Simulation summary

[DFT (r2SCAN)] Ag2Au3Pd4 in C2/m, no. 12: calculated band gap with SOC = 0.00 eV
[DFT (r2SCAN)] C2InMn4Sn in P-6m2, no. 187: principal EFG component V_zz at the In site = -14.7 ×10²¹ V/m², asymmetry parameter of the electric field gradient at In = 0.00, absolute value of eQV_zz/h at the indium nucleus = 274 MHz, position of the highest-frequency peak in the indium NQR spectrum = 45.7 MHz, principal EFG component V_zz at the Sn site = -15.9 ×10²¹ V/m², asymmetry parameter of the electric field gradient at Sn = 0.00
[DFT (r2SCAN)] CuGa2Y in Cmmm, no. 65: L* (CIELAB colour) = 72, CIE 1976 a* coordinate = 5, b* coordinate in CIELAB colour space = 3, CIELAB chroma C* = 6
[PBE+U, Reuss's bound, as under hydrostatic pressure] gillespite (BaFeO10Si4): incompressibility = 76 GPa; vs measured: bulk modulus = 62 GPa (gillespite I (tetragonal), single crystal, isothermal, static compression)
[r²SCAN with HSE06 band edges] K2MgH4 in I4/mmm, Mg vacancy, in equilibrium with the phases into which the crystal would decompose: E_form (E_F at midgap) = 2.63 eV
[r²SCAN+rVV10] orthorhombic HfSi2 (010)/rhombohedral Al2O3 (11-23) interface: closest atomic contact across the interface = 2.14 Å, potential step due to the interface dipole = 0.791 eV
[DFT (PBEsol)] AsAuBaSr in F-43m, no. 216 (remark: doubtful): low-frequency dielectric constant = 39.0
[DFT (r2SCAN)] GeO5ScY in C2/c, no. 15: electron effective mass = 0.50 m_e
[DFT (r2SCAN)] Ag2AlMn2S6 in C2/m, no. 12, temperature: 300 K: median mean free path of heat-carrying phonons = 1.6 nm, median speed of heat-carrying phonons = 2.1 km/s, κ-weighted median phonon relaxation time = 0.78 ps
[r²SCAN with spin–orbit coupling] As2Ca2Cd in Cmc2_1, no. 36, electrons: thermoelectric power (TEP) at 600 K with doping of 1e+18 per cubic centimetre = -507 μV K⁻¹, thermoelectric power (TEP) at 600 K with doping of 1e+19 per cubic centimetre = -321 μV K⁻¹, thermoelectric power (TEP) at 600 K with doping of 1e+20 per cubic centimetre = -176 μV K⁻¹, thermoelectric power (TEP) at 600 K with doping of 1e+21 per cubic centimetre = -73 μV K⁻¹
[DFT (r2SCAN)] KScF4 (potassium scandium tetrafluoride) in C2/m, no. 12: shortest Sc–F bond length = 1.95 Å, shortest K–F bond length = 2.64 Å
[DFT (PBEsol)] AsBiCa2K2 in P4mm, no. 99 (remark: without LO-TO splitting): ω_max(Γ) = 208 cm^-1
[DFT (r2SCAN)] P2Pt7Y in I4/mmm, no. 139: reflectance (λ = 450 nm) = 53 %, reflectance (λ = 550 nm) = 53 %, reflectance (λ = 633 nm) = 53 %, reflectance (λ = 650 nm) = 53 %
[DFT (PBEsol)] LiCdAlTe3 in Cm (remark: doubtful): hole eff. mass (directional harmonic avg.) = 0.380 m_e
[DFT (r2SCAN)] Nd4Re2O11 in P42/n: V/N = 13.4 Å^3/atom; vs measured: volume = 13.23 Å³/atom (diffraction)
[hybrid DFT (HSE06)] Tb2O2S (terbium oxysulfide) in P-3m1, no. 164, holes: thermoelectric power (TEP) at 900 K with doping of 1e+18 per cubic centimetre = 728 μV K⁻¹, thermoelectric power (TEP) at 900 K with doping of 1e+19 per cubic centimetre = 530 μV K⁻¹, thermoelectric power (TEP) at 900 K with doping of 1e+20 per cubic centimetre = 332 μV K⁻¹, thermoelectric power (TEP) at 900 K with doping of 1e+21 per cubic centimetre = 141 μV K⁻¹